Calculated properties

| Formula | Symmetry | Functional | Result | lab value |
|---|---|---|---|---|
| Ir$_{3}$Sc$_{4}$ | No. 166 | r2SCAN | shear modulus μ 52.5 GPa; Young's modulus 140 GPa; Poisson's ratio ν 0.33; calculated density 9.65 g/cm³; inverse volume compressibility 137 GPa; universal anisotropy 0.41 | - |
| CaGaLaRh | No. 38 | r2SCAN | shear modulus μ 21.3 GPa; Young's modulus 56.6 GPa; Poisson's ratio ν 0.33; calculated density 5.87 g/cm³; inverse volume compressibility 53.6 GPa; universal anisotropy 0.40 | - |
| NaAl(CO$_{3}$)(OH)$_{2}$ | No. 74 | r2SCAN | shear modulus μ 24.4 GPa; Young's modulus 64.5 GPa; Poisson's ratio ν 0.32; calculated density 2.45 g/cm³; inverse volume compressibility 58.3 GPa; universal anisotropy 2.9 | density = 2.4 g/cm³ (dawsonite) |
| Mn$_{2}$PdTe$_{6}$ | No. 162 | r2SCAN+rVV10 | shear modulus μ 17.2 GPa; Young's modulus 45.3 GPa; Poisson's ratio ν 0.32; calculated density 7.04 g/cm³; inverse volume compressibility 38.5 GPa; universal anisotropy 1.6 | - |
| Rh6Zn5Ga | Cmmm | r2SCAN | shear modulus μ 89 GPa; Young's modulus 233 GPa | - |
| hexagonal FeInO3 | P63/mmc | r2SCAN | shear modulus μ 74 GPa; Young's modulus 196 GPa | - |
| GeRh$_{6}$Ti | No. 123 | r2SCAN | shear modulus μ 108 GPa; Young's modulus 283 GPa; Poisson's ratio ν 0.31; calculated density 11 g/cm³; inverse volume compressibility 248 GPa; universal anisotropy 1.4 | - |
| HfMg$_{2}$N$_{4}$Ti | No. 10 | r2SCAN | shear modulus μ 156 GPa; Young's modulus 373 GPa; Poisson's ratio ν 0.20; calculated density 6.54 g/cm³; inverse volume compressibility 205 GPa; universal anisotropy 0.41 | - |
| Ca$_{2}$CuNi$_{3}$Si$_{2}$ | No. 156 | r2SCAN | shear modulus μ 44.8 GPa; Young's modulus 114 GPa; Poisson's ratio ν 0.28; calculated density 4.60 g/cm³; inverse volume compressibility 80.9 GPa; universal anisotropy 2.1 | - |
| AgSn$_{4}$Sr$_{2}$Zn$_{3}$ | No. 115 | r2SCAN | shear modulus μ 18.8 GPa; Young's modulus 50.4 GPa; Poisson's ratio ν 0.34; calculated density 6.44 g/cm³; inverse volume compressibility 53.9 GPa | - |
| Cu3Al | I4/mmm | r2SCAN | shear modulus μ 41 GPa; Young's modulus 113 GPa | Cu3Al (bcc, Im-3m): Young's modulus = 81.4 GPa (polycrystal, 873 K) |
| InScTe$_{3}$ | No. 36 | r2SCAN | shear modulus μ 11 GPa; Young's modulus 28 GPa | - |
| GeIrMg$_{2}$ | No. 194 | r2SCAN | shear modulus μ 65 GPa; Young's modulus 163 GPa | - |
| Mg$_{2}$NiO$_{8}$Ta$_{2}$ | No. 15 | r2SCAN+U | shear modulus μ 74.4 GPa; Young's modulus 193 GPa; Poisson's ratio ν 0.30; calculated density 6.96 g/cm³; inverse volume compressibility 158 GPa; universal anisotropy 0.21 | - |
| fergusonite LaNbO4 | C2/c | r2SCAN | shear modulus μ 39.1 GPa; Young's modulus 104 GPa; Poisson's ratio ν 0.33; calculated density 5.85 g/cm³; inverse volume compressibility 86.4 GPa; universal anisotropy 3.3 | density = 5.906 g/cm³ (monoclinic, powder, X-ray density, XRD unit cell), bulk modulus = 111 GPa (high-pressure study to 3.3 GPa) |
| Zr7N8 | Fm-3m | r2SCAN | shear modulus μ 162 GPa; Young's modulus 396 GPa | - |
| GaO$_{4}$Pt | No. 109 | r2SCAN | shear modulus μ 92 GPa; Young's modulus 243 GPa | - |
| Ag$_{3}$AlMg$_{4}$ | No. 123 | r2SCAN | shear modulus μ 25.5 GPa; Young's modulus 67.7 GPa; Poisson's ratio ν 0.33; calculated density 5.09 g/cm³; inverse volume compressibility 66.2 GPa; universal anisotropy 7.2 | - |
| InZn$_{3}$Zr$_{4}$ | No. 123 | r2SCAN | shear modulus μ 37.6 GPa; Young's modulus 101 GPa; Poisson's ratio ν 0.35; calculated density 7.28 g/cm³; inverse volume compressibility 109 GPa; universal anisotropy 4.3 | - |
| MnO$_{6}$TeZn$_{2}$ | No. 15 | r2SCAN+U | shear modulus μ 50.8 GPa; Young's modulus 137 GPa; Poisson's ratio ν 0.34; calculated density 5.73 g/cm³; inverse volume compressibility 146 GPa; universal anisotropy 0.76 | - |
| Al$_{4}$ScV$_{2}$ | No. 139 | PBEsol | shear modulus μ 88 GPa; Young's modulus 214 GPa | - |
| Mg$_{4}$O$_{5}$V | No. 166 | r2SCAN+U | shear modulus μ 129 GPa; Young's modulus 309 GPa | - |
| AsLaPPd$_{2}$ | No. 129 | r2SCAN | shear modulus μ 42.8 GPa; Young's modulus 115 GPa; Poisson's ratio ν 0.35; calculated density 8.08 g/cm³; inverse volume compressibility 124 GPa; universal anisotropy 0.35 | - |
| La2SeF4 | P42/mnm | r2SCAN | shear modulus μ 36.8 GPa; Young's modulus 97.7 GPa; Poisson's ratio ν 0.33; calculated density 6.16 g/cm³; inverse volume compressibility 94.5 GPa; universal anisotropy 1.8 | - |
| beta-B$_{3}$Si | - | r2SCAN | shear modulus μ 139 GPa; Young's modulus 325 GPa; Poisson's ratio ν 0.17; calculated density 2.47 g/cm³; inverse volume compressibility 162 GPa; universal anisotropy 0.06 | density = 2.52 g/cm³ (orthorhombic) |
| B$_{6}$CaW$_{2}$ | No. 71 | r2SCAN | shear modulus μ 169 GPa; Young's modulus 411 GPa; Poisson's ratio ν 0.21; calculated density 8.39 g/cm³; inverse volume compressibility 237 GPa; universal anisotropy 0.18 | - |
| As$_{6}$CoPd$_{2}$ | No. 61 | r2SCAN | shear modulus μ 51 GPa; Young's modulus 136 GPa | - |
| α-AgO$_{3}$V | - | r2SCAN | shear modulus μ 9.8 GPa; Young's modulus 27.2 GPa; Poisson's ratio ν 0.39; calculated density 4.76 g/cm³; inverse volume compressibility 35.6 GPa; universal anisotropy 3.1 | AgO3V (orthorhombic): density = 5200 kg/m³, or 5.2 g/cm³ |
| CaCoGe$_{2}$Pt | No. 119 | r2SCAN | shear modulus μ 50.6 GPa; Young's modulus 130 GPa; Poisson's ratio ν 0.28; calculated density 8.26 g/cm³; inverse volume compressibility 99.9 GPa; universal anisotropy 0.14 | - |
| MnNi$_{2}$Pd | No. 123 | r2SCAN | shear modulus μ 86.9 GPa; Young's modulus 224 GPa; Poisson's ratio ν 0.29; calculated density 9.28 g/cm³; inverse volume compressibility 177 GPa; universal anisotropy 1.0 | - |
| ilmenite-type ZnSnO3 | R-3 | r2SCAN+rVV10 | shear modulus μ 52 GPa; Young's modulus 143 GPa | - |
| Gd$_{2}$Se$_{5}$Sn | No. 55 | r2SCAN+rVV10 | shear modulus μ 39 GPa; Young's modulus 98 GPa | - |